Formula  Symmetry  Case  measured  Functional  Remark  Result
hexagonal HfNbSi4  #180  -  -  r²SCAN  -  density 6.98 g/cm3; energy above the convex hull of competing phases 48 meV/atom; atomization energy per atom 5.75 eV per atom; total DOS at the Fermi energy 0.19 per eV per atom
orthorhombic Ba2Fe2O5  #51  -  BaFeO2.5 (monoclinic vacancy-ordered perovskite, P21/c): ordered moment = 3.8 μB (for Fe, 300 K, neutron powder diffraction)  r²SCAN  -  maximum magnetic moment on an individual atom 3.77 μ_B; magnetization 0.00 T; ferromagnetic stabilization energy relative to the lowest competing magnetic order -357 meV per magnetic atom
orthorhombic ScZr  #59  -  -  r2SCAN, quasi-harmonic to first order  -  mean linear thermal expansion coefficient at 300 K from r2SCAN 6.7 ppm/K; r2SCAN average linear TEC in the range 300–1000 K 7.1 ppm/K; Grüneisen γ (300 K, r²SCAN) 0.87
trigonal Tl2SiTeO6  #163  -  -  r2SCAN+rVV10  -  density 6.91 g/cm3; atomization energy per atom 4.54 eV per atom
hexagonal AcPtSb  #194  -  -  r2SCAN+rVV10  -  formation energy per atom -1.31 eV per atom
cubic MgF2  #227  -  MgF2 (P42/mnm): cohesive energy = 1471 kJ/mol, or 5.082 eV per atom (atomization energy of the solid); MgF2 (sellaite, P42/mnm): density = 3.18 g/cm³  GGA-PBE  -  density 1.26 g/cm3; energy above the convex hull of competing phases 134 meV/atom; atomization energy per atom 4.66 eV per atom
orthorhombic LiAuO2  #71  -  -  r2SCAN+rVV10  -  density 7.88 g/cm3; atomization energy per atom 3.63 eV per atom
BaGe3  I4/mmm  -  -  r²SCAN  -  solar-weighted absorptance of a planar surface 38 %; plasmonic quality factor −ε_1/ε_2 at 555 nm 0.01; 555 nm reflectivity 58 %; polarization-dependent reflectance difference (555 nm) 16 points; intermediate-to-maximum principal plasma frequency ratio 1
trigonal NiZrS2  #156  -  -  HSE  -  computed electronic band gap 0.54 eV
TaTiAl2  P4/mmm  1 + 1 superlattice  -  r²SCAN  -  formation energy per atom -0.37 eV per atom
triclinic Zn2Hf5O11F2  #1  -  -  PBEsol, Reuss's bound at 300 K  -  PBEsol-calculated K_Reuss at 300 K 176.2 GPa
monoclinic SnO2  #12  no spin  SnO2 (rutile, P42/mnm): formation enthalpy = -138.8 kcal/mol  r2SCAN+rVV10  -  formation energy per atom -1.76 eV per atom
hexagonal Zr6OsPb2  #189  -  -  r2SCAN with the coupling to phonons  -  r2SCAN Sommerfeld coefficient 51.96 mJ/(mol K²)
A15 Mo3Al  Pm-3n  -  -  DFT-LDA  -  average DOS within approximately ±0.2 eV of the Fermi level 0.421 states/eV per atom
half-Heusler ScNiSb  F-43m  -  a = 6.07 Å (X-ray diffraction)  GGA-PBEsol  -  lattice parameter along the a axis 6.030 Å; density 6.827 g/cm3; ⟨d_NN⟩ 2.611 Å
tetragonal GeSiO4  #82  -  -  HSE  -  formation energy per atom -2.30 eV per atom
Ba3Ho4O9  R3  -  -  GGA-PBEsol  -  density 7.68 g/cm3
monoclinic GdCBr  #12  -  -  r2SCAN+rVV10  -  formation energy per atom -1.27 eV per atom
tetragonal CaSmCoO4  #107  -  -  r²SCAN  4f moments left out  magnetic moment per atom 0.00 μB/atom
rhombohedral Sr2ZnSi  #160  -  -  r²SCAN  -  bulk modulus B_0 30 GPa
trigonal BaB2H2  #164  -  -  GGA-PBEsol  -  average DOS within approximately ±0.2 eV of the Fermi level 0.063 states/eV per atom
orthorhombic VCo5Pt2  #38  compare: mixture  -  LDA against the same mixture  -  LDA energy relative to the mixture of competing phases 16 meV/atom
trigonal LiAlP2S6  #163  -  -  r2SCAN+rVV10  -  magnetic moment per atom 0.00 μB/atom
orthorhombic Te2Cl  #63  -  -  r2SCAN+D4  -  formation energy per atom -0.30 eV per atom